Benchmark for sylvite (KCl)

C44
- calculated, AM05: 6.61 GPa
- calculated, BEEF-vdW: 6.6 GPa
- calculated, PBEsol: 6.38 GPa
- calculated, vdW-DF-cx: 6 GPa
- calculated, r²SCAN: 6.48 GPa
- calculated, PBE: 6.6 GPa
- calculated, HSEsol: 6.7 GPa
- calculated, vdW-DF2: 6.4 GPa
- calculated, HSE06: 6.8 GPa
- calculated, PBE+D3: 6 GPa
- calculated, PBE0: 6.8 GPa
- calculated, WC: 6.4 GPa
- calculated, r²SCAN0: 6.7 GPa
- calculated, LDA: 6.37 GPa
- lab: 6.2 GPa (rock-salt, single crystal, 293 K)
- lab: 6.33 GPa (NaCl structure, single crystal, ultrasonic pulse superposition)

Electronic dielectric constant
- calculated, PBE+D3: 2.34
- calculated, RPBE: 2.15
- calculated, B3LYP: 2.18
- calculated, r²SCAN: 2.25
- calculated, PBE: 2.285
- calculated, r²SCAN+rVV10 shifted to the HSE06 gap: 2.38
- calculated, LDA: 2.51
- calculated, r²SCAN0: 2.18
- calculated, PBEsol: 2.384
- calculated, HSE06: 2.19
- calculated, r²SCAN+rVV10 with independent particles and G0W0's gap, on the r²SCAN+rVV10 structure: 2.19
- calculated, PBE0: 2.19
- calculated, BLYP: 2.23
- calculated, r²SCAN+rVV10 with independent particles and r²SCAN+rVV10's gap, on the r²SCAN+rVV10 structure: 2.48
- lab: 2.17
- lab: 2.13 (NaCl structure, square of refractive index)
- lab: 2.221 (at 589 nm, at sodium D line, not extrapolated to infinite wavelength)

Lattice thermal conductivity at 300 K
- calculated, Boltzmann equation in r²SCAN+rVV10: 6.9 W/(m K)
- calculated, r²SCAN+rVV10: 6.9 W/(m K)
- lab: 6.7 W/(m K) (thermal conductivity, rocksalt, 300 K)
- lab: 6.53 W/(m K) (thermal conductivity, 315 K)
- lab: 7 W/(m K) (thermal conductivity, 273 K)

Band gap
- calculated, PBE+D3: 5.05 eV
- calculated, PBEsol+D3: 5.22 eV
- calculated, PBE0: 7.26 eV
- calculated, GW (G₀W₀@LDA): 8.05 eV
- calculated, revPBE: 5.11 eV
- calculated, GW (G₀W₀@HSE06): 8.41 eV
- calculated, SCAN: 5.85 eV
- calculated, vdW-DF2: 4.78 eV
- calculated, GW (G₀W₀@PBEsol): 8.04 eV
- calculated, GW (G₀W₀@PBE): 8.11 eV
- calculated, revPBE+D3(BJ): 5.55 eV
- calculated, HSE06: 6.50 eV
- calculated, G₀W₀@r²SCAN: 8.60 eV
- calculated, r²SCAN: 5.84 eV
- lab: 8.5 eV (rock-salt, approximate)
- lab: 8.7 eV
- lab: 8.69 eV

Heat capacity at 300 K
- calculated, PET-OMAD-S (machine-learned potential): 51.5 J/(K mol KCl)
- calculated, PBE: 51.52 J/(K mol KCl)
- calculated, LDA: 50.18 J/(K mol KCl)
- calculated, PBEsol: 51.14 J/(K mol KCl)
- lab: 50.6 J/(mol K) (heat capacity, NaCl structure, 298 K, zero-pressure intercept of linear fit)
- lab: 51.3 J/(mol K) (heat capacity, 298 K)
- lab: 51.3 J/(mol K) (heat capacity, 298.15 K, evaluated compilation)

Static dielectric constant
- calculated, r²SCAN: 4.732
- calculated, revPBE: 6.55
- calculated, HSEsol: 4.99
- calculated, PBEsol: 5.219
- calculated, AM05: 5.822
- calculated, r²SCAN+D4: 4.64
- calculated, HSE06: 5.23
- calculated, revPBE+D3: 5.05
- calculated, r²SCAN and r²SCAN+rVV10: 4.5
- calculated, PBE0: 5.23
- calculated, LDA: 4.719
- calculated, r²SCAN+rVV10: 4.43
- calculated, PBE+D3: 4.97
- calculated, PBE: 5.56
- lab: 4.8 (NaCl structure, 294 K, at 1 MHz)

Longitudinal speed of sound
- calculated, r²SCAN+rVV10: 4.18 km/s
- calculated, r²SCAN+D3: 4.16 km/s
- calculated, PET-OMAD-S (machine-learned potential): 3.899 km/s
- calculated, rVV10: 4.18 km/s
- calculated, r²SCAN: 4.077 km/s
- calculated, LDA: 4.275 km/s
- calculated, r²SCAN+D3(BJ): 4.207 km/s
- calculated, BLYP: 3.82 km/s
- calculated, revPBE+D3: 3.85 km/s
- calculated, PET-OMat-S (machine-learned potential): 3.99 km/s
- calculated, PBEsol: 3.97 km/s
- calculated, optB86b-vdW: 4.07 km/s
- calculated, PBE: 3.888 km/s
- calculated, SCAN: 4.26 km/s
- lab: 3.88 km/s (sylvite, isotropic polycrystal average)
- lab: 3.93 km/s (from the elastic moduli and density)
- lab: 3.928 km/s (rock salt, single crystal, 297 K, Hill average of single-crystal elastic constants, resonance)
- lab: 3.929 km/s (rock salt, single crystal, 298 K, Hill average of single-crystal elastic constants, ultrasonic pulse)

Volume
- calculated, RPBE: 35.56 Å³/atom
- calculated, PBEsol: 30.47 Å³/atom
- calculated, SCAN+rVV10: 30.09 Å³/atom
- calculated, PET-MAD-S 1.6+D3(BJ) (machine-learned potential): 30.27 Å³/atom
- calculated, r²SCAN+rVV10, at 300 K with vibrations: 31.25 Å³/atom
- calculated, PBE+SOC: 32.48 Å³/atom
- calculated, HSEsol: 30.37 Å³/atom
- calculated, PBEsol, at 300 K with vibrations, on the crystal relaxed again in that: 31.58 Å³/atom
- calculated, SevenNet-l3i5 (machine-learned potential): 32.6 Å³/atom
- calculated, r²SCAN+D4: 30.8 Å³/atom
- calculated, PBE0: 31.86 Å³/atom
- calculated, HSE06: 31.91 Å³/atom
- calculated, LDA: 28.05 Å³/atom
- calculated, PBE: 32.46 Å³/atom
- lab: 30.94 Å³/atom (diffraction)
- lab: 31.08 Å³/atom (298 K, diffraction)
- lab: 31.15 Å³/atom (diffraction)

Grüneisen parameter at 300 K
- calculated, LDA: 1.527
- calculated, PBE: 1.603
- calculated, PBEsol: 1.583
- calculated, PET-OMAD-S (machine-learned potential): 1.633
- lab: 1.6 (298 K, thermal expansion)
- lab: 1.49 (thermal expansion)
- lab: 1.45 (high-temperature limit, thermal expansion data)

Poisson's ratio
- calculated, optB88-vdW: 0.277
- calculated, PBE: 0.263
- calculated, r²SCAN: 0.269
- calculated, r²SCAN+rVV10: 0.278
- calculated, SCAN: 0.273
- calculated, LDA: 0.292
- calculated, HSE06: 0.263
- calculated, PBE+D3: 0.253
- calculated, BEEF-vdW: 0.262
- calculated, r²SCAN+D4: 0.272
- calculated, r²SCAN0: 0.267
- calculated, PBE0: 0.261
- calculated, PBEsol: 0.273
- calculated, r²SCAN+D3: 0.276
- lab: 0.274 (300 K, isotropic average from elastic constants)
- lab: 0.273 (rock salt, single crystal, 298 K, Hill average of single-crystal elastic constants, ultrasonic pulse)
- lab: 0.278 (NaCl structure, polycrystal, 298 K, Voigt-Reuss-Hill average of single-crystal constants, from single-crystal elastic constants)
- lab: 0.28